DFT results

With DFT (r2SCAN), we obtain for Mg3HgO4 (Pmn21) a constant-volume heat capacity (Cv, 50 K) of 26.4 J/(mol K), a constant-volume heat capacity (Cv, 100 K) of 58.4 J/(mol K), a constant-volume heat capacity (Cv, 200 K) of 119.2 J/(mol K), a constant-volume heat capacity (Cv, 298 K) of 152.8 J/(mol K), a constant-volume heat capacity (Cv, 600 K) of 185.6 J/(mol K) and a constant-volume heat capacity (Cv, 1000 K) of 194.4 J/(mol K). With DFT (r2SCAN), we obtain for CuFe2InSe4 (I-42m) a constant-volume heat capacity (Cv, 50 K) of 72.0 J/(mol K), a constant-volume heat capacity (Cv, 100 K) of 136.0 J/(mol K), a constant-volume heat capacity (Cv, 200 K) of 179.2 J/(mol K), a constant-volume heat capacity (Cv, 298 K) of 189.6 J/(mol K), a constant-volume heat capacity (Cv, 600 K) of 196.8 J/(mol K) and a constant-volume heat capacity (Cv, 1000 K) of 198.4 J/(mol K). With DFT (r2SCAN), we obtain for Ca2Pd2Ag (Immm) a constant-volume heat capacity (Cv, 50 K) of 53.0 J/(mol K), a constant-volume heat capacity (Cv, 100 K) of 94.5 J/(mol K), a constant-volume heat capacity (Cv, 200 K) of 115.5 J/(mol K), a constant-volume heat capacity (Cv, 298 K) of 120.5 J/(mol K), a constant-volume heat capacity (Cv, 600 K) of 123.5 J/(mol K) and a constant-volume heat capacity (Cv, 1000 K) of 124.5 J/(mol K). Calculations on Ni3PtO2(BO3)2 (C2/m) with r²SCAN+U yield a constant-volume heat capacity (Cv, 50 K) of 21 J/(mol K), a constant-volume heat capacity (Cv, 100 K) of 78 J/(mol K), a constant-volume heat capacity (Cv, 200 K) of 174 J/(mol K), a constant-volume heat capacity (Cv, 298 K) of 230 J/(mol K), a constant-volume heat capacity (Cv, 600 K) of 304 J/(mol K) and a constant-volume heat capacity (Cv, 1000 K) of 330 J/(mol K). Calculations on Ba₂AgP₂O₈ (#12) with DFT (r2SCAN) yield a constant-volume heat capacity (Cv, 50 K) of 60 J/(mol K), a constant-volume heat capacity (Cv, 100 K) of 122 J/(mol K), a constant-volume heat capacity (Cv, 200 K) of 190 J/(mol K), a constant-volume heat capacity (Cv, 298 K) of 230 J/(mol K), a constant-volume heat capacity (Cv, 600 K) of 289 J/(mol K) and a constant-volume heat capacity (Cv, 1000 K) of 309 J/(mol K). Calculations on MgAg₂F₈ (#14) with DFT (r2SCAN) yield a constant-volume heat capacity (Cv, 50 K) of 53 J/(mol K), a constant-volume heat capacity (Cv, 100 K) of 117 J/(mol K), a constant-volume heat capacity (Cv, 200 K) of 192 J/(mol K), a constant-volume heat capacity (Cv, 298 K) of 228 J/(mol K), a constant-volume heat capacity (Cv, 600 K) of 261 J/(mol K) and a constant-volume heat capacity (Cv, 1000 K) of 270 J/(mol K). Calculations on C₈H₈Br₂ (#14) with r²SCAN+rVV10 yield a constant-volume heat capacity (Cv, 50 K) of 49 J/(mol K), a constant-volume heat capacity (Cv, 100 K) of 88 J/(mol K), a constant-volume heat capacity (Cv, 200 K) of 139 J/(mol K), a constant-volume heat capacity (Cv, 298 K) of 180 J/(mol K), a constant-volume heat capacity (Cv, 600 K) of 281 J/(mol K) and a constant-volume heat capacity (Cv, 1000 K) of 351 J/(mol K). Calculations on In3AsS3 (Cm) with r²SCAN+rVV10 yield a constant-volume heat capacity (Cv, 50 K) of 60.2 J/(mol K), a constant-volume heat capacity (Cv, 100 K) of 105.0 J/(mol K), a constant-volume heat capacity (Cv, 200 K) of 148.4 J/(mol K), a constant-volume heat capacity (Cv, 298 K) of 161.7 J/(mol K), a constant-volume heat capacity (Cv, 600 K) of 170.8 J/(mol K) and a constant-volume heat capacity (Cv, 1000 K) of 173.6 J/(mol K). With DFT (r2SCAN), we obtain for SrLiN (#131) a constant-volume heat capacity (Cv, 50 K) of 11.7 J/(mol K), a constant-volume heat capacity (Cv, 100 K) of 29.1 J/(mol K), a constant-volume heat capacity (Cv, 200 K) of 51.9 J/(mol K), a constant-volume heat capacity (Cv, 298 K) of 62.1 J/(mol K), a constant-volume heat capacity (Cv, 600 K) of 71.1 J/(mol K) and a constant-volume heat capacity (Cv, 1000 K) of 73.5 J/(mol K). Calculations on monoclinic strontium carbide (SrC2) with DFT (r2SCAN) yield a constant-volume heat capacity (Cv, 50 K) of 15.9 J/(mol K), a constant-volume heat capacity (Cv, 100 K) of 37.5 J/(mol K), a constant-volume heat capacity (Cv, 200 K) of 56.1 J/(mol K), a constant-volume heat capacity (Cv, 298 K) of 61.5 J/(mol K), a constant-volume heat capacity (Cv, 600 K) of 66.9 J/(mol K) and a constant-volume heat capacity (Cv, 1000 K) of 70.5 J/(mol K). With DFT (r2SCAN), we obtain for orthorhombic LaInO3 (Pnma) a constant-volume heat capacity (Cv, 50 K) of 21.0 J/(mol K), a constant-volume heat capacity (Cv, 100 K) of 51.0 J/(mol K), a constant-volume heat capacity (Cv, 200 K) of 87.5 J/(mol K), a constant-volume heat capacity (Cv, 298 K) of 104.0 J/(mol K), a constant-volume heat capacity (Cv, 600 K) of 118.5 J/(mol K) and a constant-volume heat capacity (Cv, 1000 K) of 122.5 J/(mol K). With DFT (r2SCAN), we obtain for ScYS₃ (#62) a constant-volume heat capacity (Cv, 50 K) of 23.0 J/(mol K), a constant-volume heat capacity (Cv, 100 K) of 64.0 J/(mol K), a constant-volume heat capacity (Cv, 200 K) of 102.0 J/(mol K), a constant-volume heat capacity (Cv, 298 K) of 113.5 J/(mol K), a constant-volume heat capacity (Cv, 600 K) of 122.0 J/(mol K) and a constant-volume heat capacity (Cv, 1000 K) of 123.5 J/(mol K). Calculations on neodymium oxyfluoride (NdOF) (#62) with DFT (r2SCAN) yield a constant-volume heat capacity (Cv, 50 K) of 13.2 J/(mol K), a constant-volume heat capacity (Cv, 100 K) of 32.4 J/(mol K), a constant-volume heat capacity (Cv, 200 K) of 54.6 J/(mol K), a constant-volume heat capacity (Cv, 298 K) of 63.6 J/(mol K), a constant-volume heat capacity (Cv, 600 K) of 71.7 J/(mol K) and a constant-volume heat capacity (Cv, 1000 K) of 73.8 J/(mol K). With r²SCAN+rVV10, we obtain for C₆H₈CdCl₂N₂ (#11) a constant-volume heat capacity (Cv, 50 K) of 55 J/(mol K), a constant-volume heat capacity (Cv, 100 K) of 101 J/(mol K), a constant-volume heat capacity (Cv, 200 K) of 158 J/(mol K), a constant-volume heat capacity (Cv, 298 K) of 203 J/(mol K), a constant-volume heat capacity (Cv, 600 K) of 308 J/(mol K) and a constant-volume heat capacity (Cv, 1000 K) of 374 J/(mol K). Calculations on potassium chloride (KCl) with r²SCAN+rVV10 yield a constant-volume heat capacity (Cv, 50 K) of 20.6 J/(mol K), a constant-volume heat capacity (Cv, 100 K) of 38.2 J/(mol K), a constant-volume heat capacity (Cv, 200 K) of 46.4 J/(mol K), a constant-volume heat capacity (Cv, 298 K) of 48.4 J/(mol K), a constant-volume heat capacity (Cv, 600 K) of 49.4 J/(mol K) and a constant-volume heat capacity (Cv, 1000 K) of 49.8 J/(mol K). Measurements on it find a heat capacity of 51.3 J/(mol K) (298.15 K, evaluated compilation). Calculations on C₂H₃N₃S (#14) with r²SCAN+rVV10 yield a constant-volume heat capacity (Cv, 50 K) of 27.0 J/(mol K), a constant-volume heat capacity (Cv, 100 K) of 45.0 J/(mol K), a constant-volume heat capacity (Cv, 200 K) of 72.0 J/(mol K), a constant-volume heat capacity (Cv, 298 K) of 98.1 J/(mol K), a constant-volume heat capacity (Cv, 600 K) of 151.2 J/(mol K) and a constant-volume heat capacity (Cv, 1000 K) of 182.7 J/(mol K).